- Cs$_{2}$PbPdCl$_{6}$ (Fm$\bar{3}$m): r²SCAN+rVV10 shifted to the HSE06 gap long-wavelength refractive index 2.42, high-frequency dielectric constant ε$_{∞}$ 5.84, n at 589 nm 3.43, optical absorption edge at 1 μm⁻¹ (direct transitions only) 1.59 eV, calculated excess of the optical onset over the energy gap 0.03 eV, optical absorption edge at 10 μm⁻¹ (direct transitions only) 1.83 eV
- C$_{20}$H$_{14}$ClNO$_{4}$ (P$\bar{1}$): r²SCAN+rVV10 hull distance 255 meV per atom, cohesive energy per atom 5.30 eV per atom, ρ 1.55 g/cc
- Bi2Te3 (R3m): r²SCAN shifted to the HSE06 gap with spin–orbit coupling long-wavelength refractive index 5.47, high-frequency dielectric constant ε$_{∞}$ 30.0, n at 589 nm 4.49, Δn (long-wavelength limit) 0.432, optical anisotropy Δn (589 nm) 1.065, optical absorption edge at 1 μm⁻¹ (direct transitions only) 0.39 eV [experimental value: Bi2Te3 (R-3m): electronic permittivity = 85 (single crystal, in the basal plane, infrared optics); Bi2Te3 (phase not stated): refractive index = 9.2 (mean over infrared transmission region)]
- InSiTe (R$\bar{3}$m), I-on-Te substitution: HSE06 ε(+/0) − E$_{v}$ 0.88 eV, E$_{c}$ − ε(+/0) 0.02 eV